Calculated properties

trigonal Pr2O3 (0001) on a GaAs (111)B substrate / r²SCAN+rVV10 / work of separation: 1.06 J/m² / shortest distance across: 1.81 Å / interface dipole: -0.742 eV
cubic Pr-Hg compound PrHg (Pm-3m, cubic) / DFT-r2SCAN (remark: 4f levels left out) / calculated band gap with spin-orbit coupling: 0.00 eV
monoclinic Ge2PN3 (P2_1, monoclinic) / DD-RSH-CAM / calculated smallest direct gap: 2.460 eV / median energy of the optical transitions: 5.831 eV
rhombohedral La-Y-Rh compound La2YRh9 (R-3m, rhombohedral) / DFT-r2SCAN / mean Bader basin volume (La): 19.7 Å³ / mean Bader basin volume (Y): 15.0 Å³ / mean Bader basin volume (Rh): 17.7 Å³
NiB2 (P63/mmc) / rVV10 / density of states within about 0.2 eV of the Fermi level: 0.469 states/eV per atom
orthorhombic BeGa4S7 (beryllium gallium sulfide) (Imm2, orthorhombic) / DFT-r2SCAN / magnetic moment: 0.00 μB/atom
orthorhombic La-Cu-Ga compound LaCuGa (Pnma, orthorhombic) / DFT-r2SCAN / field gradient Vzz (La): 10.1 ×10²¹ V/m² / field gradient's asymmetry (La): 0.53 / quadrupole coupling size (La): 50.4 MHz / highest NQR line (La): 10.5 MHz / field gradient Vzz (Cu): 1.85 ×10²¹ V/m² / field gradient's asymmetry (Cu): 0.22
monoclinic TlHfSe2F (P2_1/m, monoclinic) / r²SCAN+rVV10 / distance to the next valence band: 0.07 eV
Ta2TiWC2 (P3m1) / MACE-MPA-0 (machine-learned potential) / formation energy: -0.51 eV/atom
tetragonal Fr3RbSe2 (francium rubidium selenide) (P-4m2, tetragonal) / r²SCAN+rVV10 / electrons per atom (filled shells, Rb 4p): 6.0 / band centre from the valence band top (filled shells, Rb 4p): -11.39 eV / electrons per atom (filled shells, Se 4p): 5.4 / band centre from the valence band top (filled shells, Se 4p): -0.46 eV
Ag8OF6 (R-3) / DFT-r2SCAN / colour CIELAB (L*): 50 / colour CIELAB (a*): 2 / colour CIELAB (b*): 5 / colour CIELAB (C*): 5
hexagonal Mg-Ti compound MgTi3 (P-6m2, hexagonal) / DFT-r2SCAN / states at the Fermi level per eV per atom of its element (Ti 3d): 0.91
FeBiO4 (I41/a), at 6 GPa / DFT-HSE06 (remark: doubtful: the run may have ended in a false, metastable or unconverged electronic or spin state) / calculated band gap: 0.00 eV
tetragonal LiTiO2 (lithium titanium oxide) (I4_1/amd, tetragonal) / DFT-r2SCAN / formation energy: -2.87 eV/atom
Ta2RhSi2 (C2/m) / DFT-r2SCAN / plasma frequency: 2.65 eV / rms Fermi velocity: 3.68 ×10⁵ m/s / resistivity times mean free path: 27.7 ×10⁻¹⁶ Ω m² / lowest plasma frequency: 2.46 eV / highest plasma frequency: 2.86 eV / resistivity times mean free path along best axis: 24.4 ×10⁻¹⁶ Ω m²
orthorhombic Ca-Pt-Ag compound Ca6PtAg (Amm2, orthorhombic), ε = +2.25% along [010], all other strain components zero / PET-OMAD-S (machine-learned potential) / lowest optical phonon at the zone centre (negative if imaginary): 53.79 cm⁻¹
monoclinic BaCl2·2H2O (P2_1/c, monoclinic) / DFT-r2SCAN / field gradient Vzz (Ba): -5.52 ×10²¹ V/m² / field gradient's asymmetry (Ba): 1 / quadrupole coupling size (Ba): 31.5 MHz / highest NQR line (Ba): 18.2 MHz
tetragonal LuCuAs2 (lutetium copper arsenide) (P4/nmm, tetragonal) / DFT-r2SCAN / permittivity at 633 nm (ε1): 3.0 / permittivity at 633 nm (ε2): 14
monoclinic W-Al compound W5Al (C2/m, monoclinic) / DFT-PBEsol / elastic Debye temperature: 366.6 K
monoclinic BaAg2GeSSe3 (Cm, monoclinic) / DFT-HSE06 / calculated smallest direct gap: 1.704 eV
triclinic KScHBP2O9 (P-1, triclinic) / DFT-r2SCAN / volume: 12.0 Å³/atom [expt.: volume = 11.97 Å³/atom (295 K, diffraction)]
Sc4C2S (R-3m) / DFT-r2SCAN / formation energy: -1.14 eV/atom
monoclinic Bi4Te3Se3 (Cm, monoclinic) / r²SCAN+rVV10 / gap slope with pressure: -155 meV/GPa / calculated gap slope with log volume: 4.30 eV / calculated least direct gap slope with log volume: 4.30 eV / hydrostatic bulk modulus: 27.7 GPa
Pb2GeSSe2 (Imm2), on the lattice of Pb2SnSSe2 / DFT-r2SCAN / lowest optical phonon at the zone centre (negative if imaginary): -116.0 cm⁻¹
tetragonal Ti10PdSb5 (titanium palladium antimonide) (I422, tetragonal) / DFT-r2SCAN / bulk modulus: 131 GPa
bcc tantalum / RPBE / magnetic moment: 0.00 μB/atom
tetragonal Ti-Ag-Pt-Al compound TiAgPtAl (I-4m2, tetragonal) / SevenNet-0 (machine-learned potential) / lowest optical phonon at the zone centre (negative if imaginary): 45.38 cm⁻¹
Ca3Al4Si6 (P-3m1) / DFT-r2SCAN / reflectance (450 nm): 48 % / reflectance (550 nm): 43 % / reflectance (633 nm): 42 % / reflectance (650 nm): 42 %
Rb2CaH4 (001)/trigonal SiO2 (01-11) interface / r²SCAN+rVV10 with HSE06 band edges / valence offset (film less substrate): 1.95 eV / conduction offset (film less substrate): -1.49 eV
rhombohedral Ti4SnTe8 (titanium tin telluride) (R-3m, rhombohedral) / r²SCAN+SOC / spin magnetisation: 0.07 T
monoclinic hafnia (P2_1/c, monoclinic), complex of a tantalum-for-hafnium substitution and a strontium-for-hafnium substitution / PBE0 (remark: the host may rearrange around Sr_Hf–Ta_Hf(+1)) / transition level above valence band (+1/0): 1.00 eV
rhombohedral Zr-Fe-Ir compound Zr2FeIr3 (R-3m, rhombohedral) / r²SCAN+SOC / orbital moments (spins along a, Fe): 0.108 μB